Calculated properties

InZrCu4 [F-43m] | optB88-vdW | volume: 15.0 Å³ per atom
Y3Ni3Fe2O12 [Ia-3d] | r2SCAN+U | energy of formation: -2.24 eV per atom
In2Ga4O9 [P-3c1] | r2SCAN meta-GGA | mean Bader basin volume (In): 11.4 Å³ | mean Bader basin volume (Ga): 7.3 Å³ | mean Bader basin volume (O): 11.9 Å³
C3BiH9 [P-1] | r2SCAN+rVV10 | elastic constant (C44): 5.9 GPa | elastic constant (C55): 4.0 GPa | elastic constant (C66): 4.0 GPa | elastic constant (C14): -0.7 GPa | elastic constant (C15): 0.3 GPa | elastic constant (C16): -0.1 GPa
Y3Mg2Sb3O14 [R-3m] | r2SCAN meta-GGA | field gradient Vzz (Y): -7.97 ×10²¹ V/m² | field gradient's asymmetry (Y): 0.63 | field gradient Vzz (Sb): -15.4 ×10²¹ V/m² | field gradient's asymmetry (Sb): 0.29 | quadrupole coupling size (Sb): 202 MHz | highest NQR line (Sb): 59.7 MHz
Rh3SbTe5 [Pm] | r2SCAN+rVV10 | net moment: 0.00 μB per atom
Bi4V2O11 [C2] | r2SCAN meta-GGA | energy of formation: -1.85 eV per atom
Rb2MoBr2F4 [I4/mmm] | r2SCAN+U+rVV10 | energy above hull: 0.0 meV/atom | density: 3.66 g/cm³
Mn8AlSi7N16 [P-4] | r2SCAN meta-GGA | shear modulus: 98 GPa | Young's modulus: 250 GPa
ZnTeO4 [P2/c] | HISS (remark: without LO-TO splitting) | top optical phonon: 859 cm⁻¹
ScFeO3 [Amm2] | mBEEF (remark: not the ground state) | net moment: 1.00 μB per atom
Sr2MnGaTe5 [Cmc2_1], at 300 K | r2SCAN+rVV10 | cubic forces at classical thermal displacements percent of harmonic: 23 | four phonon percent of heat carrying phonons scattering: 13 | tunnelling percent of conductivity: 18
HgCrO4 [Cmcm] | r2SCAN+SOC | undoped Seebeck coefficient (900 K): -94 μV/K
Ta5Mo3 [Im-3m] | EAM (force field) | lowest optical phonon at the zone centre (negative if imaginary): 84.59 cm⁻¹
LaCuSi [P6_3/mmc] | r2SCAN+rVV10 | net moment: 0.00 μB per atom
CsNaMnBr4 [P2_1/m] | HSE06 hybrid DFT | sizes of the largest moments within atomic spheres (Mn): 4.39 μB
BeHgZnS3 [Imm2] | r2SCAN meta-GGA | lattice constant a: 3.741 Å | lattice constant b: 3.752 Å | lattice constant c: 16.77 Å | density: 5.237 g/cm³ | mean distance to the nearest neighbour: 2.280 Å
C22H38N2O6S2 [P-1] | r2SCAN+rVV10 shifted to the HSE06 gap | refractive index at long wavelengths: 1.68 | electronic permittivity: 2.82 | refractive index at 589 nm: 1.71 | birefringence at long wavelengths: 0.196 | birefringence at 589 nm: 0.233 | Abbe number: 24
RbHoSe4 [P4/nbm] | r2SCAN+rVV10 shifted to the HSE06 gap | refractive index at 589 nm (across c): 3.12 | refractive index at 589 nm (along c): 2.33
C28H22CuF12N8OP2 [C2] | r2SCAN+SOC | orbital moments (spins along [−0.79 0 1], Cu): 0.010 μB | orbital moments (spins along [0.23 0 1], Cu): 0.035 μB
Ta8Nb5 [P-1] | r2SCAN meta-GGA | mean Bader charge (Ta): -0.06 e | mean Bader charge (Nb): 0.09 e
LaY5Cu4 [P4/mmm] | r2SCAN meta-GGA | energy of formation: -0.16 eV per atom
Ba2SrPt4Sb3 [P-4m2] | r2SCAN+rVV10 | interband ε2 (0.5 eV): 31 | interband ε2 (0.75 eV): 22 | interband ε2 (1 eV): 20 | interband ε2 (1.25 eV): 17 | interband ε2 (1.5 eV): 14 | interband ε2 (2 eV): 13
ZnCd4Se5 [I-4] | evGW0@r2SCAN | calculated smallest direct gap: 1.734 eV
monolayer MoSeS stacked on monolayer HfSeS | r2SCAN+rVV10 with HSE06 band edges (remark: this method failed a lab check: barrier for holes) | hole barrier from the lower sheet into the upper: 0.161 eV
Ca2MgBiSb [Cmc2_1] | HSE06 hybrid DFT | calculated least direct gap: 1.09 eV | calculated band gap with spin-orbit coupling: 0.35 eV | calculated least direct gap with spin-orbit coupling: 0.80 eV
Hf2S [P63/mmc], +0.75% biaxial strain in the (0001) plane | r2SCAN meta-GGA | density of states within about 0.2 eV of the Fermi level: 0.395 states/eV per atom | energy relative to the unstrained cell: 1.543 meV/atom | mean in-plane stress, positive in tension: 1.833 GPa
Li6UO6 [R-3m] | r2SCAN+D4 | calculated smallest direct gap: 2.394 eV
GaAs/In0.5Al0.25Ga0.25P interface grown on AlP0.75Sb0.25(001) | HSE06+SOC | electron barrier from the first layer into the second: 0.292 eV | hole barrier from the first layer into the second: 0.599 eV | calculated first layer's gap: 1.32 eV | calculated second layer's gap: 2.21 eV
Cu6TaNbSe8 [F-43m], N_Se, site 16e at 0.12 0.12 0.12, in the growth that favours it most | r2SCAN with HSE06 band edges (remark: further charges may be stable) | formation energy with Fermi level at valence band top (charge -1): 3.33 eV
beta-ZnB4O7 (1 0 0) surface, O-terminated, with B beneath | r2SCAN meta-GGA | filled surface states above valence top: 0.99 eV | empty surface states below conduction bottom: 0.15 eV | tensile surface stress averaged over directions: 2.6 N/m
NiTe [R-3m], +2% uniaxial strain along [1-100] | HSE06+D3(BJ) | volume: 19.2 Å³ per atom [measured: unstrained NiTe (P63/mmc): volume = 18.15 Å³/atom (diffraction)]